Simulation summary

1. ordered Mg0.75Zn0.25O (P-43m): r²SCAN energy of formation -2.5 eV/atom
2. C8H18N2Te4 (C2/m): DFT-LDA hole mass (harmonic mean over directions) 1.053 m_e
3. TiTa2Nb3 (P4/mmm): r2SCAN+SOC density of states within about 0.2 eV of the Fermi level 1.623 states/eV per atom
4. antifluorite Li2O: HSE calculated least direct gap 7.16 eV, calculated band gap with spin-orbit coupling 6.64 eV; vs measured: band gap 8.0 eV
5. NiMnIn2O6 (P21/c): r2SCAN+U electrons per atom (filled shells, Ni 3d) 8.2, band centre from the valence band top (filled shells, Ni 3d) -2.82 eV, electrons per atom (filled shells, Mn 3d) 4.8, band centre from the valence band top (filled shells, Mn 3d) -4.23 eV, electrons per atom (filled shells, In 5s) 0.6, band centre from the valence band top (filled shells, In 5s) -5.40 eV
6. ZnBeTe2 (I-42d), n-type conduction: r2SCAN + SOC Seebeck coefficient at 600 K (doping 1e+18 per cm³) -575 μV/K, Seebeck coefficient at 600 K (doping 1e+19 per cm³) -380 μV/K, Seebeck coefficient at 600 K (doping 1e+20 per cm³) -205 μV/K, Seebeck coefficient at 600 K (doping 1e+21 per cm³) -107 μV/K
7. Mn2Fe2OsF15 (P2_1/c): r2SCAN+U bulk modulus 21 GPa
8. film of CaGeN2 (001) on InGa3N4 (010) [wurtzite (11-20)]: r2SCAN+rVV10 work of separation 3.06 J/m², shortest distance across 1.89 Å, interface dipole -1.85 eV
9. Ca2PdAl3 (P63/mmc): r²SCAN interband ε2 (0.5 eV) 33, interband ε2 (0.75 eV) 46, interband ε2 (1 eV) 31, interband ε2 (1.25 eV) 29, interband ε2 (1.5 eV) 27, interband ε2 (2 eV) 17
10. CePaN2 (R-3m): r²SCAN electrons per atom (filled shells, Ce 5d) 1.8, band centre from the Fermi level (filled shells, Ce 5d) -2.38 eV, electrons per atom (filled shells, Ce 4f) 1.0, band centre from the Fermi level (filled shells, Ce 4f) -0.68 eV, electrons per atom (filled shells, Pa 6d) 2.0, band centre from the Fermi level (filled shells, Pa 6d) -3.60 eV
11. Ag2Au2Zn7 (C2/m): r²SCAN width of hyperbolic range 0.00 eV, mean interband ε2 from 800 to 2500 nm 36
12. Ca2PdPt3 (R-3m): r²SCAN shear modulus 58.7 GPa, Young's modulus 154 GPa, Poisson ratio 0.31, density 11.4 g/cm³, hydrostatic bulk modulus 137 GPa, universal anisotropy index 0.29